Simulation summary

PET-OMat-S (machine-learned potential) predicts that Co6Cu3AlIn2 (space group C2/m, #12) (remark: without LO-TO splitting) has a highest optical phonon frequency at Γ of 340 1/cm. r²SCAN+rVV10 predicts that Mg2HfTe4 (space group P4122, #91) has a volume of 31.2 Å^3/atom. DFT (r2SCAN) predicts that Cr3Si-type Mo3Si ([001] axis strained uniaxially by -4.5%) has a crystal density of 9.191 g cm⁻³, a ⟨d_NN⟩ of 2.478 Å, a minimum distance from Mo to its nearest neighbors of 2.335 Å, a longest center-to-vertex distance in the Mo coordination polyhedron of 2.999 Å and a strain averaged over the two transverse directions of 1.109 %. Experiment gives unstrained Mo3Si (cubic, Pm-3n) a density of 8.8 g/cm³. r²SCAN+U gives KTi3Si2O(PO4)6 (space group P-31c, #163) a volume of 13.9 Å^3/atom. When it is measured, the volume is 13.62 Å³/atom (diffraction). r²SCAN+rVV10 gives the (01-12) surface of Cs3Tl2Cl9 (space group R-3c) (ending in half a plane of Cl over Cs) an outward displacement of the outermost Cl atoms relative to the slab centre of 0.00 Å. hybrid DFT (HSE06) predicts that Na8HfSb4 (space group Fd-3m, #227) has a calculated E_g^dir of 1.93 eV, a calculated band gap with SOC of 1.72 eV and a calculated direct gap E_g,dir with spin-orbit coupling included of 1.72 eV. r²SCAN with HSE06 band edges predicts that Si on Ga's site in Cu2Ga2SeS3 (space group C2) (in the growth that favours it most) has a defect formation energy E^f for a mid-gap Fermi level of 0.65 eV. DFT (r2SCAN) predicts that a neutral magnesium interstitial (Mg_i) in Mg14GaSn (space group P-6m2, #187) (32 atoms/cell) has an average DOS within approximately ±0.4 eV of the Fermi level of 0.372 states/eV per atom. r²SCAN+U predicts that ScSnMoO6 (space group P42nm, #102) (T = 600 K) has a Λ_median of heat-carrying phonons of 23 nm, a median speed of heat-carrying phonons of 3.8 km s⁻¹ and a median τ_ph (heat carriers) of 5.1 ps. DFT (r2SCAN) predicts that LaRhAuGa2 (space group P4/nmm, #129) has an average QTAIM atomic volume of La of 21.9 Å³, an average QTAIM atomic volume of Rh of 22.7 Å³, an average QTAIM atomic volume of Au of 23.6 Å³ and an average QTAIM atomic volume of Ga of 15.7 Å³. r²SCAN+U shifted to the HSE06 gap gives WO2 (space group Fm-3m, #225) a n_∞ of 2.44, an ion-clamped dielectric constant of 5.98, a n at 589 nm of 2.52, an optical absorption edge at 1 μm⁻¹ (direct transitions only) of 3.83 eV, a calculated absorption edge offset above E_g of 1.54 eV and an optical absorption edge at 10 μm⁻¹ (direct transitions only) of 4.09 eV. AM05 gives Li3NbO4 (space group I-42m, #121) a lowest optical phonon frequency at Γ (imaginary shown as negative) of 241.7 1/cm. DFT (r2SCAN) predicts that Cu2ZnTiS4 (space group I-42m, #121) has a vib. free energy (50 K) of 39 meV/atom, a vib. free energy (100 K) of 35 meV/atom, a vib. free energy (200 K) of 18 meV/atom, a vib. free energy (298 K) of -9 meV/atom, a vib. free energy (600 K) of -133 meV/atom and a vib. free energy (1000 K) of -356 meV/atom. r²SCAN+rVV10 predicts that HgScBr3 (space group R-3, #148) has an average electron effective mass of 3.40 mₑ. DFT (r2SCAN) predicts that UIr3B2 (space group P6/mmm, #191) has an unscreened intraband plasma energy of 3.85 eV, a first (lowest) plasmon energy of 17.54 eV, a solar absorptivity of the opaque material of 40 %, a T_lum (film thickness 10 nm) of 20 % and an average interband ε₂ between 800 and 2500 nm of 44. DFT (r2SCAN) predicts that CdZnO2 (space group Cm) has a calculated bandgap of 0.40 eV. r²SCAN+U predicts that ilmenite-type MnSnO3 has a Mn RMS displacement per axis at 0 K of 0.044 Å, a Sn RMS displacement per axis at 0 K of 0.031 Å and an O RMS displacement per axis at 0 K of 0.054 Å. r²SCAN+rVV10 predicts that Ba3Pt2Zn2As4 (space group P-3m1, #164) has an ε_2^inter(0.5 eV) of 0.71, an ε_2^inter(0.75 eV) of 2.6, an ε_2^inter(1 eV) of 4.8, an ε_2^inter(1.25 eV) of 11, an ε_2^inter(1.5 eV) of 13 and an ε_2^inter(2 eV) of 7.5. DFT (r2SCAN) gives Cu2VGe (space group P4/mmm) a volume of 12.9 Å^3/atom. MS-B86bl predicts that In substituting for Si in Rh3Si (space group I4/mcm) (1 in 8) (remark: doubtful: it includes the strain energy of another functional's geometry) has an energy of substitution of 2.36 eV. hybrid DFT (HSE06) predicts that a vacancy on the gallium sublattice (V_Ga) in CuAu-I ordered InGaAs2 (space group P-4m2, #115) (modeled as an ordered alloy) (remark: v_Ga can rearrange into a lower defect) has a (−/2−) double acceptor level above the valence band of 0.33 eV, a (−/2−) double acceptor level below the conduction band of 0.30 eV, a (2−/3−) triple acceptor level above the valence band of 0.55 eV and a (2−/3−) triple acceptor level below the conduction band of 0.08 eV. r²SCAN+rVV10 gives GdSBr (space group P21/c, #14) a volume of 26.2 Å^3/atom. DFT (PBEsol) gives anhydrite (CaSO4) a lowest optical phonon frequency at Γ (imaginary shown as negative) of 59.88 1/cm, a directionally averaged lattice thermal conductivity κ_L at 300 K of 4.907 W/m·K and a κ_l,avg (300 K, no isotope scattering) of 4.949 W/m·K. In experiments on it, the thermal conductivity is 5.1 W/(m K) (anhydrite, 298 K, average of literature measurements, mostly 20-35 C). r²SCAN+rVV10 gives Rb2Sn2SeS2 (space group C2/m, #12) an average electron effective mass of 1.00 mₑ. DFT (r2SCAN) predicts that Ag3Ga2AlSe6 (space group I-4, #82) has a Fröhlich polaron constant α of conduction electrons of 0.314, an electron polaron binding energy of 8.6 meV, an effective mass of the electron polaron of 0.13 mₑ, a Fröhlich coupling constant α for holes of 0.649, an E_bind of the hole polaron of 18 meV and a ⟨ħω_LO⟩ of 27 meV. r²SCAN with HSE06 band edges gives Al on ZnTe(110) (remark: this method failed a lab check: a barrier's change between two contacts on one III–V crystal; this method failed a lab check: a barrier's change between two nitrides or other such compounds on Si or Ge) an n-type Schottky barrier height of 1.10 eV and a p-type Schottky barrier height of 0.854 eV. hybrid DFT (HSE06) predicts that a (01-11)-oriented surface of hexagonal perovskite Ba5Ta4O15 (terminated by BaO2 over O, from the bulk band edges) has a surface ionisation energy of 6.64 eV. DFT (r2SCAN) predicts that BaGe(BO3)2 (space group R-3) has a max. polar LO freq. of 1390 1/cm. r²SCAN, intrinsic part, bands filled at 300 K predicts that Pt4InBi2Te (space group P-6m2, #187) has a r2SCAN SHC of 423 ħ/e S/cm and a σ_SH (r2SCAN, spin ∥ spin current) of 175 ħ/e S/cm. DFT (r2SCAN) predicts that MnPd11 (space group Immm, #71) (ferromagnetic order) has an average DOS within approximately ±0.4 eV of the Fermi level of 1.123 states/eV per atom, a spin polarization P close to the Fermi level of -20.08 % and a largest single-site spin moment (m_max) of 4.121 μ_B. PET-OMat-S+D3(BJ) (machine-learned potential) gives RbCdSbBr5Cl (space group P1, #1) a bulk modulus of 9 GPa. DFT (r2SCAN) gives SnGe4C (space group I-4m2, #119) (P = 3 GPa) a lowest optical phonon frequency at Γ (imaginary shown as negative) of 54.35 1/cm.